Simulation summary

compound; symmetry; system; theory; remark; minimum direct G0W0 band gap (r2SCAN starting point) [eV]; r2SCAN-based G0W0 direct–fundamental gap difference [eV]; experiment
RbScS2; R-3m; start: r²SCAN; G₀W₀@r²SCAN; -; 4.39; 0.92; -
AgBiTi₂O₆; Cm; start: r²SCAN; G₀W₀@r²SCAN; -; 3.63; 0.17; -
Li₃NbO₄; P-43m; start: r²SCAN; G₀W₀@r²SCAN; -; 8.08; 0.03; -
BaSb₂O₆; P-31m; start: r²SCAN; G₀W₀@r²SCAN; -; 5.74; 0.14; -
Bi2O2S; Pnnm; start: r²SCAN; G₀W₀@r²SCAN; -; 2.10; 0.44; -
LiBS₂O₈; C2; -; G₀W₀@r²SCAN; -; 11.01; 0.33; -
calcite-type ScBO₃; -; -; G₀W₀@r²SCAN; -; 7.61; 0.00; -
Na₃As; P6₃cm; start: r²SCAN; G₀W₀@r²SCAN; -; 1.13; 0.00; -
K2AgVS4; Fddd; start: r²SCAN; G₀W₀@r²SCAN; -; 2.79; 0.05; -
Ba₂SmNbO₆; Fm-3m; -; G₀W₀@r²SCAN; 4f levels left out; 4.92; 0.00; -
YOBr; P4/nmm; -; G₀W₀@r²SCAN; -; 6.71; 0.00; -
rock salt CaO; Fm-3m; start: r²SCAN; G₀W₀@r²SCAN; -; 6.89; 0.44; smallest direct gap = 6.88 eV (NaCl type, single crystal, 2 K, direct gap at X point)
BAsO3; Cc; start: r²SCAN; G₀W₀@r²SCAN; -; 7.81; 0.34; -
CdSnO₃; R3c; start: r²SCAN; G₀W₀@r²SCAN; -; 2.70; 0.00; CdSnO3 (Pnma): optical gap = 3.0 eV (at an unstated temperature)
YRhTe; F-43m; start: r²SCAN; G₀W₀@r²SCAN; -; 0.75; 0.00; -
InSiTe3; P-31m; -; G₀W₀@r²SCAN; -; 1.36; 0.29; -
Ca₃As₄; Ibam; -; G₀W₀@r²SCAN; -; 0.83; 0.13; -
CsBrF; I4/mmm; -; G₀W₀@r²SCAN; -; 5.77; 0.07; -
NaBaP; P-62m; start: r²SCAN; G₀W₀@r²SCAN; -; 1.83; 0.00; -
AgCoP₂Se₆; P2/c; -; G₀W₀@r²SCAN; -; 1.71; 0.07; -
KN3; C2/m; start: r²SCAN; G₀W₀@r²SCAN; -; 7.73; 0.00; -
LiSi₂N₃; Cmc2₁; -; G₀W₀@r²SCAN; -; 7.88; 0.45; -
Pt4Se3Cl2; C2/c; start: r²SCAN; G₀W₀@r²SCAN; -; 1.43; 0.00; -
Cs₂CuSb; Cmcm; start: r²SCAN; G₀W₀@r²SCAN; -; 2.00; 0.00; -
MgIn₂Se₄; R-3m; start: r²SCAN; G₀W₀@r²SCAN; -; 1.74; 0.00; -
β-K2SO4-type Ba₂SiO₄; -; start: r²SCAN; G₀W₀@r²SCAN; -; 7.47; 0.00; -
PdGa₂Se₄; I4/m; start: r²SCAN; G₀W₀@r²SCAN; -; 2.47; 0.06; -
α-ZnAl₂S₄; -; -; G₀W₀@r²SCAN; -; 4.01; 0.03; -
NaZr₂S₃Cl₃; P31m; -; G₀W₀@r²SCAN; -; 4.37; 0.06; -
Ca2BCF3; Cmce; start: r²SCAN; G₀W₀@r²SCAN; -; 2.13; 0.05; -
AgCd(NO₂)₃; C2; -; G₀W₀@r²SCAN; -; 4.88; 0.50; -
rhombohedral Al₄C₃; R-3m; -; G₀W₀@r²SCAN; -; 3.11; 0.71; -